hexagonal Na3Sb, electron transport / r2SCAN with spin–orbit coupling / peak relaxation-time-normalized power factor at 900 K with S at least 100 μV K⁻¹ in absolute value: 7.3 ×10¹⁰ W/(m K² s)
Mn2ZrS4 (space group P4122) / DFT-r2SCAN / convex hull distance ΔE_hull: 21 meV/atom / cohesive energy: 4.81 eV/atom / D_calc: 3.73 g/cc
HfZrCN (space group R3m) / DFT-r2SCAN / asymmetry parameter of the electric field gradient at C: 0.00 / Vzz at the N nucleus: -0.45 ×10²¹ V/m² / asymmetry parameter of the electric field gradient at N: 0.00 / size of the N NMR quadrupolar coupling CQ: 0.220 MHz / highest nuclear quadrupole resonance frequency of nitrogen: 0.165 MHz
AgHgSeCl (space group Pbam) / r2SCAN+rVV10 / Vzz at the Ag nucleus: 13.1 ×10²¹ V/m² / asymmetry parameter of the electric field gradient at Ag: 0.04 / Vzz at the Se nucleus: -21.0 ×10²¹ V/m² / asymmetry parameter of the electric field gradient at Se: 0.07 / Vzz at the Cl nucleus: 5.02 ×10²¹ V/m² / asymmetry parameter of the electric field gradient at Cl: 0.19
Ca7HfN6 (space group Ibam) / r2SCAN with spin–orbit coupling / valence-band spin splitting Δv: 0.00 meV / valence-band spin-splitting coefficient α: 0.00 eV Å / energy separation of the spin-split conduction bands: 0.00 meV / linear spin-splitting coefficient of the conduction band: 0.00 eV Å
β-GaS / HSEsol / ΘD: 239 K; vs measured: Debye temperature 215 K (hexagonal)
Sc(TeO3)F (space group Pnna), interstitial O, in the growth that favours it most / r2SCAN with HSE06 band edges (remark: further charges may be stable) / ΔEf(q = 0) with the Fermi energy at the VBM: 1.72 eV / ΔEf(q = -1) with the Fermi energy at the VBM: 4.08 eV / ΔEf(q = -2) with the Fermi energy at the VBM: 5.90 eV
RbZn2(BO3)Cl2 (space group R32) / DFT-r2SCAN (remark: signs depend on the cell's orientation) / linear electrooptic coefficient r11 (ionic term): 0.10 pm/V / linear electrooptic coefficient r41 (ionic term): -0.08 pm/V
Ba2Mg3Al (space group R-3m) / AM05 / average volume per atom: 30.4 Å³/atom; vs measured: Ba2Mg3Al (P63/mmc): volume 29.41 Å³/atom (293 K, diffraction)
Hf2Al4C5 (space group R-3m) / DFT-r2SCAN / average volume per atom: 11.8 Å³/atom
Li2AgTaSe2S2 (space group Fmm2) / DFT-PBEsol / electron effective mass: 0.50 m₀
AgCr2O6 (space group P-1) / r2SCAN+U / electron effective mass at 9° from [1−10]: 3.0 m₀ / electron effective mass along a direction 24° from the reciprocal axis c*: 5.2 m₀ / electron effective mass at 13° from [111]: 14 m₀
glaserite-type K3ScV2O8, holes / HSE06 with spin–orbit coupling / thermopower S with 1e+18 carriers/cm³ at 900 K: 848 uV/K / thermopower S with 1e+19 carriers/cm³ at 900 K: 650 uV/K / thermopower S with 1e+20 carriers/cm³ at 900 K: 451 uV/K / thermopower S with 1e+21 carriers/cm³ at 900 K: 253 uV/K
thenardite-type Cd2SiO4 / DFT-PBEsol / formation energy from the elements: -1.88 eV/atom
PbVWO6 (space group C2) / r2SCAN+U / average Pb Bader charge: 1.58 e / average V Bader charge: 2.22 e / average W Bader charge: 3.19 e / average O Bader charge: -1.16 e
Sc4As2SeS (space group P2/m) / DFT-r2SCAN / formation energy from the elements: -1.81 eV/atom
Ga (space group C2/c), (110) surface / DFT-r2SCAN / E_surf: 0.54 J m⁻²; vs measured: Ga (Cmce): mean surface energy 0.767 J/m² (283 to 293 K)
ZnSiO3 (space group R3c) / AK13 / electron effective mass: 0.36 m₀
LiPd2ScSe2 (space group I-42d) / DFT-r2SCAN / average volume per atom: 18.7 Å³/atom
Y3Ag2Al9 (space group Immm) / DFT-r2SCAN / a-axis plasma energy: 3.6 eV / ħω_p,b: 3.1 eV / ħω_p,c: 2.5 eV
carbon(110) [Fd-3m]/aluminum nitride (11-20) [P63mc] heterointerface / r2SCAN+rVV10 with HSE06 band edges / valence band offset Ev(C) − Ev(AlN): 2.13 eV / conduction band offset Ec(C) − Ec(AlN): 1.79 eV
CaCuSi2 (space group P21/m) / DFT-r2SCAN / C44: 75.3 GPa / C55: 48.0 GPa / C66: 60.8 GPa / C15: -12.8 GPa / C25: 11.0 GPa / C35: -7.0 GPa
copper(100) [Fm-3m]/Hf2N2S(01-11) [P-3m1] / r2SCAN+rVV10 (remark: this method failed a lab check: work of separation) / W_sep: 1.65 J m⁻²
Zr2As2TeSe (space group Imm2) / DFT-r2SCAN / Zr 4d PDOS at EF (states/eV/Zr atom): 0.092 / As 4s PDOS at EF (states/eV/As atom): 0.001 / As 4p PDOS at EF (states/eV/As atom): 0.056 / Te 5s PDOS at EF (states/eV/Te atom): 0.001 / Te 5p PDOS at EF (states/eV/Te atom): 0.056 / Se 4p PDOS at EF (states/eV/Se atom): 0.048